DFT results

crystal & symmetry & functional & result & measured \\
\hline
CsLaMo$_{2}$O$_{8}$ & P4/nnc, #126 & r2SCAN & maximum phonon frequency ω$_{max}$ at the Gamma point (no NAC) 940 cm^-1; absolute Raman efficiency of the dominant line in the 120–400 cm⁻¹ window 118.7 10⁻⁹ per cm and steradian; total Raman efficiency S$_{tot}$ in the 120–400 cm⁻¹ window without LO lines 423.4 10⁻⁹ per cm and steradian; area of the dominant Raman band in the 120–400 cm⁻¹ window normalised to the whole-spectrum area 13 % & - \\
AcVO$_{4}$ & I4$_{1}$/amd, #141 & r2SCAN & maximum phonon frequency ω$_{max}$ at the Gamma point (no NAC) 873 cm^-1; dominant Raman peak position (700–1400 cm⁻¹ window) 873 cm^-1; absolute Raman efficiency of the dominant line in the 700–1400 cm⁻¹ window 269.5 10⁻⁹ per cm and steradian; total Raman efficiency S$_{tot}$ in the 700–1400 cm⁻¹ window without LO lines 406.3 10⁻⁹ per cm and steradian; area of the dominant Raman band in the 700–1400 cm⁻¹ window normalised to the whole-spectrum area 32 % & - \\
NaAlSi$_{2}$O$_{6}$ jadeite & - & r2SCAN & maximum phonon frequency ω$_{max}$ at the Gamma point (no NAC) 1085 cm^-1; dominant Raman peak position (700–1400 cm⁻¹ window) 1041 cm^-1; absolute Raman efficiency of the dominant line in the 700–1400 cm⁻¹ window 8.6 10⁻⁹ per cm and steradian; total Raman efficiency S$_{tot}$ in the 700–1400 cm⁻¹ window without LO lines 15.6 10⁻⁹ per cm and steradian; area of the dominant Raman band in the 700–1400 cm⁻¹ window normalised to the whole-spectrum area 13 % & - \\
SnS$_{2}$ & Ibam, #72 & r²SCAN+rVV10 & maximum phonon frequency ω$_{max}$ at the Gamma point (no NAC) 401 cm^-1; strongest Raman mode frequency 355 cm^-1; dS/dΩ of the strongest Raman line with ω > 50 cm⁻¹ 2952.9 10⁻⁹ per cm and steradian; total Raman dS/dΩ (non-LO modes with ω > 50 cm⁻¹) 5195.4 10⁻⁹ per cm and steradian; area fraction of the most intense Raman band among all bands above 50 cm⁻¹ (excluding longitudinal modes) 57 % & SnS2 (P-3m1): highest zone-centre phonon 339 cm⁻¹ (single crystal, room-temperature far-infrared reflectivity) \\
SrBe$_{3}$P$_{3}$ & P4$_{2}$mc, #105 & r2SCAN & maximum phonon frequency ω$_{max}$ at the Gamma point (no NAC) 628 cm^-1; lowest optic-mode frequency ω$_{opt}$,min 28 cm^-1; frequency ω for in-phase motion of strontium and its periodic copies 78 cm^-1 & - \\
KAcO$_{2}$ & R$\bar{3}$m, #166 & r2SCAN & maximum phonon frequency ω$_{max}$ at the Gamma point (no NAC) 396 cm^-1; dominant Raman peak position (120–400 cm⁻¹ window) 275 cm^-1; absolute Raman efficiency of the dominant line in the 120–400 cm⁻¹ window 132.0 10⁻⁹ per cm and steradian; total Raman efficiency S$_{tot}$ in the 120–400 cm⁻¹ window without LO lines 135.3 10⁻⁹ per cm and steradian; area of the dominant Raman band in the 120–400 cm⁻¹ window normalised to the whole-spectrum area 98 % & - \\
LaMg2Pd & Cmcm & r2SCAN & maximum phonon frequency ω$_{max}$ at the Gamma point (no NAC) 246 cm^-1; lowest optic-mode frequency ω$_{opt}$,min 68 cm^-1; frequency ω for in-phase motion of lanthanum and its periodic copies 88 cm^-1 & - \\
BaSrH$_{3}$ & P$\bar{6}$m2, #187 & r2SCAN & maximum phonon frequency ω$_{max}$ at the Gamma point (no NAC) 1009 cm^-1; lowest optic-mode frequency ω$_{opt}$,min 72 cm^-1; frequency ω for in-phase motion of hydrogen and its periodic copies 677 cm^-1 & - \\